| compound | space group | case | theory | remark | result | experiment |
|---|---|---|---|---|---|---|
| Zr3Sc2CaN6 | C2/m, #12 | - | DFT (r2SCAN) | - | field gradient Vzz (Ca) -0.81 ×10²¹ V/m²; field gradient's asymmetry (Ca) 0.78; quadrupole coupling size (Ca) 0.803 MHz; highest NQR line (Ca) 0.161 MHz; field gradient Vzz (Sc) -0.22 ×10²¹ V/m²; field gradient's asymmetry (Sc) 0.96 | - |
| ordered K1.25Na0.75O | Imm2, #44 | - | DFT-LDA | - | mean electron mass 0.32 electron masses | - |
| RuLiBr6 | R-3, #148 | - | MS2 | not the ground state; doubtful: it includes the strain energy of another functional's geometry | energy of formation -0.59 eV per atom | - |
| Al9Ir3Gd2 (1 1 0) surface | Cmcm, #63 | Al termination above GdIr2Al5 | DFT (r2SCAN) | - | tensile surface stress averaged over directions 2.6 N/m | - |
| monazite LaPO4 | - | temp. 300 K | DFT (r2SCAN) | - | lattice thermal conductivity 3.5 W/(m K); isotopically pure lattice thermal conductivity 3.5 W/(m K); lattice thermal conductivity in 100 nm grains 2.7 W/(m K); lattice thermal diffusivity 1.6 mm²/s; isochoric heat capacity 2.19 MJ/(m³ K); heat capacity weighted anharmonic linewidth percent of frequency 1.7 | thermal conductivity 3.61 W/(m K) (polycrystal, 298 K, from thermal diffusivity) |
| NiSc2P | Amm2, #38 | - | DFT-LDA | - | energy of formation -1.10 eV per atom | - |
| ordered Mg0.5Hg0.5S | P3m1, #156 | - | DFT (r2SCAN) | - | rms displacement at 298 K (Mg, c) 0.130 Å; rms displacement at 298 K (Mg, perpendicular to c) 0.120 Å; rms displacement at 298 K (Hg, c) 0.163 Å; rms displacement at 298 K (Hg, perpendicular to c) 0.175 Å; rms displacement at 298 K (S, c) 0.122 Å; rms displacement at 298 K (S, perpendicular to c) 0.125 Å | - |
| ZnAlSbTe | R3m | (11-20) surface, ending in ZnAlSbTe over ZnAlSbTe | r2SCAN+rVV10 | - | surface energy 0.59 J/m² | - |
| RhTe6I3 | R-3c, #167 | vacant Te site (Va_{Te}), in equilibrium with the host's decomposition products | r2SCAN+rVV10 with HSE06 band edges | further charges may be stable | formation energy with Fermi level in mid gap 1.16 eV | - |
| VK2Cl3F | Immm, #71 | nonmagnetic calculation | DFT (r2SCAN) | - | density of states within about 0.4 eV of the Fermi level 0.788 states/eV per atom; energy relative to the ferromagnetic start 2237 meV per V atom | - |
| Zr2Rh6C | Fm-3m | - | DFT (r2SCAN) | - | states at the Fermi level 0.72 per eV per atom | - |
| HgPtCs2 | P-3m1, #164 | - | DFT (r2SCAN) | - | volume 40.9 Å³ per atom | - |
| Rh2CoScC | P4/mmm, #123 | - | DFT (r2SCAN) | - | energy of formation -0.41 eV per atom | - |
| ordered Mg0.625Hg0.375S | P3m1, #156 | - | DFT (PBEsol) | - | lowest optical phonon at the zone centre (negative if imaginary) 17.41 cm⁻¹ | - |
| Hf3GeP2 | Immm, #71 | - | DFT (r2SCAN) | - | electrons per atom (filled shells, Hf 5d) 3.1; band centre from the Fermi level (filled shells, Hf 5d) -3.79 eV; electrons per atom (filled shells, Ge 4s) 1.3; band centre from the Fermi level (filled shells, Ge 4s) -9.51 eV; electrons per atom (filled shells, Ge 4p) 3.1; band centre from the Fermi level (filled shells, Ge 4p) -3.16 eV | - |
| AlBiS3 | P21/c, #14 | - | r2SCAN and r2SCAN+rVV10 | - | static permittivity 21.1 | - |
| Pt9Fe2Sc | P4/mmm, #123 | substitutional Co on the Pt site (Co_{Pt}) (site 4 of 4), 11.1% Co substitution | BLYP | not the ground state | density of states within about 0.4 eV of the Fermi level 0.846 states/eV per atom; spin polarisation near the Fermi level -27.20 %; net spin moment of the cell 10.14 μB; largest spin moment on one atom 3.290 μB | - |
| AgTa3 | Pm-3n, #223 | - | PET-MAD-S 1.6 (machine-learned potential) | - | shear modulus (Hill average) 50.30 GPa; Young's modulus (Hill average) 137.6 GPa; elastic constant C11 302.6 GPa; elastic constant C12 109.9 GPa; elastic constant C44 31.53 GPa; Poisson's ratio (Hill average) 0.368 | - |
| Ga4NiSc5 | P4/mmm, #123 | - | DFT (r2SCAN) | - | reflectance (450 nm) 52 %; reflectance (550 nm) 54 %; reflectance (633 nm) 55 %; reflectance (650 nm) 56 % | - |
| NbS2H | R3m, #160 | two-dimensional crystal, 4 ML | r2SCAN+D3(BJ) | - | cleavage energy 0.44 J/m² | - |
| VNa2KO4 | I-42m, #121 | at a pressure of 2.5 GPa | PET-MAD-S 1.6 (machine-learned potential) | - | lowest optical phonon at the zone centre (negative if imaginary) 148.4 cm⁻¹ | - |
| GaAgCa3 | Cmcm, #63 | - | DFT (r2SCAN) | - | unscreened plasma energy of free electrons 3.99 eV; least unscreened plasma energy over polarisations 3.32 eV; lowest plasmon 10.55 eV; plasmonic quality −ε1/ε2 at 633 nm 1.3; sunlight absorbed by an opaque piece 33 %; daylight through a 10 nm film 56 % | - |
| In6ICl5 | C2/m, #12 | - | r2SCAN+rVV10 | - | energy above hull 66 meV/atom; cohesive energy 2.85 eV/atom; density 4.49 g/cm³; formation energy with spin-orbit coupling -0.854 eV/atom | - |
| Sn3CuCa | Cmmm, #65 | - | DFT (r2SCAN) | - | absorption of a small sphere in water (400 to 700 nm) 16 μm²/μm³; absorption of a small sphere in water (700 to 1350 nm) 4.4 μm²/μm³ | - |
| ordered ZnSe0.25S0.75 | R3m, #160 | vacant Se site (Va_{Se}) | r2SCAN with HSE06 band edges | further charges may be stable | emission width at 300 K (hole capture at charge -2) 0.37 eV | - |
| Ga5Ag2Mg4 | P2/m, #10 | - | DFT (r2SCAN) | - | shear modulus 24.4 GPa; Young's modulus 64.8 GPa; Poisson ratio 0.33; density 5.49 g/cm³; hydrostatic bulk modulus 62.9 GPa; universal anisotropy index 0.34 | - |
| Pb2K2O3 | I213, #199 | - | r2SCAN + spin-orbit coupling | - | undoped Seebeck coefficient with scattering by density of states (900 K) 440 μV/K | - |
| ZnSiAsP | I212121, #24 | substitutional C on the P site (C_{P}), defect formation energy minimized over growth conditions | r2SCAN with HSE06 band edges | - | formation energy with Fermi level at valence band top (charge +1) 3.11 eV; formation energy with Fermi level at valence band top (charge 0) 2.55 eV; formation energy with Fermi level at valence band top (charge -1) 2.58 eV | - |
| SrLaAgZn | F-43m | - | DFT (r2SCAN) | - | reflectance (450 nm) 37 %; reflectance (550 nm) 66 %; reflectance (633 nm) 52 %; reflectance (650 nm) 52 % | - |
| alpha-PbO2-type MgH2 | - | - | r2SCAN+rVV10 | - | net moment 0.00 μB per atom | - |
| rhombohedral Sb2Te3(0001)/trigonal Ge2As2Te5(0001) | - | - | r2SCAN+rVV10 with HSE06 band edges | - | valence offset (film less substrate) 0.00249 eV; conduction offset (film less substrate) -0.238 eV | - |
| InLa3 | I4/mmm, #139 | - | DFT (r2SCAN) | - | net moment 0.17 μB per atom | - |